Laboratory data

## Ta2C (P-3m1): Arrhenius activation energy of carbon diffusion in Ta2C, 1623-1773 K (positive = barrier). It is the overall barrier for carbon transport, not a carbon-vacancy formation energy
Lab-measured results
value: 261000 J/mol

## SrO (Fm-3m): Sr-rich-side subregular (Margules) mixing-enthalpy parameter B of rock-salt Sr1-xCaxO, in dH_mix = x(1-x)[A x + B(1-x)] per mole of cations, x the Ca fraction; equals the enthalpy of dissolving a mole of CaO in SrO at infinite dilution, positive = endothermic. It is the temperature-independent term of the excess Gibbs energy fitted to the measured miscibility gap, not a calorimetric value
Lab-measured results
value: 24915 J/mol

## Ir (Fm-3m, 1473 K): Partial molar excess Gibbs energy of Fe at infinite dilution in fcc Ir (RT ln of Fe's activity coefficient, per mole of Fe, relative to fcc Fe) at 1 atm. It is the Ir-rich-limit Margules parameter of an asymmetric fit to Fe activities measured in fcc Fe-Ir alloys at 1200 degC, and is taken as the enthalpy of solution with excess entropy neglected. Negative means that dissolving Fe in Ir is favourable
Lab-measured results
value: -51814 J/mol

## CaO (Fm-3m): Ca-rich mixing enthalpy parameter A in H_mix = x(1-x)[A x + B(1-x)] for CaxSr1-xO, equal to the enthalpy of dissolving a mole of SrO in CaO at high dilution (positive is endothermic), from a fit to the measured miscibility gap
Lab-measured results
value: 27040 J/mol

## SiO2 (P3121, powder, 844 K): Enthalpy of the change from trigonal alpha-quartz (P3121/P3221) to hexagonal beta-quartz (P6222/P6422) at 844 K, per mole of SiO2; positive means heat is absorbed going from alpha to beta. It is the step between smooth heat-capacity fits for the two phases, so it leaves out the gradual excess heat taken up well below the transition
Lab-measured results
value: 625 J/mol

## BaTiO3 (Amm2, powder, 252 K): Enthalpy of the orthorhombic-to-tetragonal transition (heat absorbed on heating, at 252 K) of BaTiO3 with 5% of the Ba replaced by Pb; Pb lowers it from the 163 J/mol measured for undoped BaTiO3 in the same work
Lab-measured results
value: 130 J/mol

## SrO (Fm-3m): Ca-rich-side subregular (Margules) mixing-enthalpy parameter A of rock-salt Sr1-xCaxO, in dH_mix = x(1-x)[A x + B(1-x)] per mole of cations, x the Ca fraction; equals the enthalpy of dissolving a mole of SrO in CaO at infinite dilution, positive = endothermic. It is the temperature-independent term of the excess Gibbs energy fitted to the measured miscibility gap, not a calorimetric value
Lab-measured results
value: 27040 J/mol